Computed values

tetragonal SiS2 [I-42d], +1.6% biaxial strain in the (110) plane
functional: PBEsol
remark: without LO-TO splitting
ω_max(Γ): 537 cm⁻¹
expt.: unstrained SiS2 (bulk chain structure of edge-sharing tetrahedra, Ibam): highest zone-centre phonon 630 cm⁻¹ (Raman)

ordered Mg0.25Zn0.75O [P-43m, #215], at p = 6 GPa
functional: PBEsol
remark: without LO-TO splitting
ω_max(Γ): 564 cm⁻¹

NaCl-type mercury telluride
functional: r²SCAN+rVV10
remark: has imaginary modes; without LO-TO splitting
ω_max(Γ): 87 cm⁻¹
expt.: HgTe (zinc blende, F-43m): highest zone-centre phonon 116 cm⁻¹ (film, 1.5 K, resonant Raman scattering)

Zr6Pt7Al16 [Fm-3m]
functional: r2SCAN
remark: without LO-TO splitting
ω_max(Γ): 405 cm⁻¹

Ni2Te3O8 [C2/c]
functional: r²SCAN+U
remark: without LO-TO splitting
ω_max(Γ): 755 cm⁻¹